Simulation summary

Ba2BiCoO6 (I4/mmm, tetragonal); HSE06; calculated band gap: 1.55 eV
Ba3Se4I2 (C2/c); r2SCAN+rVV10; crystal density: 5.05 g/cc; ΔE vs. competing phases: -6 meV atom⁻¹; cohesion energy: 4.07 eV atom⁻¹
La2NiOsO6 (P21/c, monoclinic); r2SCAN; crystal density: 8.36 g/cc; cohesion energy: 6.22 eV atom⁻¹
BaNiP (Cmce, orthorhombic); r2SCAN; E_form: -1.02 eV atom⁻¹
TlCl (Cmcm, orthorhombic); r2SCAN; ε_∞ (r2SCAN): 4.53; vs lab value: TlCl (Pm-3m): electronic permittivity = 4.76 (293 K)
Cu3MnSe4 (P-43m, cubic); r2SCAN+rVV10; magnetic moment per atom: 0.25 μB per atom
RbKLa2Mg4O8 (I4/mmm); PBE; average electron effective mass: 0.33 m0
rock-salt CaS (Fm-3m), +2.4% uniaxial strain along [001]; PBE; calculated lowest direct bandgap: 3.186 eV; vs lab value: unstrained CaS (Fm-3m): smallest direct gap = 5.34 eV
LiSi2N3 (Cmc21, orthorhombic); rev-vdW-DF2; E_form: -1.25 eV atom⁻¹
MnCr2NbO8 (Imm2); r2SCAN+U; crystal density: 5.19 g/cc; ΔE vs. competing phases: 25 meV atom⁻¹; total DOS at the Fermi energy: 0.11 per eV per atom
hcp Lu, +3% biaxial strain in the (0001) plane, other dimensions held; MACE-MPA-0 (machine-learned potential); lowest zone-center optical phonon frequency (negative if imaginary): 56.56 1/cm
Li2ZnO2 (C2); HSE06; calculated lowest direct bandgap: 4.28 eV; crystal density: 3.81 g/cc; ΔE vs. competing phases: 61 meV atom⁻¹
BaPd2Cd2 (I4/mmm); r2SCAN; r2SCAN resistivity of a square wire of width 8 nm at room temperature: 25.6 μΩ·cm
WOs2Zn (Fm-3m, cubic); r2SCAN; E_form: 0.02 eV atom⁻¹
B2 CsI; r2SCAN; lattice parameter along the a axis: 4.614 Å; crystal density: 4.393 g/cc; mean nearest-neighbor separation: 3.996 Å; vs lab value: a = 4.567 Å (293 K, X-ray powder diffraction), density = 4.51 g/cm³ (cubic, 298 K)
Pt3In2S2 (R-3m, rhombohedral); r2SCAN; crystal density: 10.77 g/cc; cohesion energy: 4.45 eV atom⁻¹; total DOS at the Fermi energy: 0.308 per eV per atom
KSnSb (P63mc); rev-vdW-DF2 (remark: without LO-TO splitting); maximum zone-center phonon frequency (no LO-TO splitting): 169 1/cm
ScNbIr2Bi2 (I-42d, tetragonal); r2SCAN+rVV10; average electron effective mass: 0.51 m0
B3 AlAs, at 2 GPa; HSE06; calculated lowest direct bandgap: 3.095 eV; vs lab value: AlAs (zincblende, F-43m) at ambient pressure: smallest direct gap = 3.0 eV
rhombohedral BaCN2; r2SCAN+rVV10; magnetic moment per atom: 0.00 μB per atom
CrSeF (Cm, monoclinic); PBE; crystal density: 4.70 g/cc; cohesion energy: 3.90 eV atom⁻¹
nickeline (NiAs); PBE; electronic DOS in a window of about ±0.2 eV centered on the Fermi energy: 0.599 states/eV per atom; mean Fermi velocity ⟨v_F⟩: 5.262 10⁵ m/s
La2Rh2Cd (P4/mbm); r2SCAN; crystal density: 8.50 g/cc; cohesion energy: 4.63 eV atom⁻¹; total DOS at the Fermi energy: 0.66 per eV per atom
K3NbS4 (I-43m); r2SCAN+D3; E_form: -1.43 eV atom⁻¹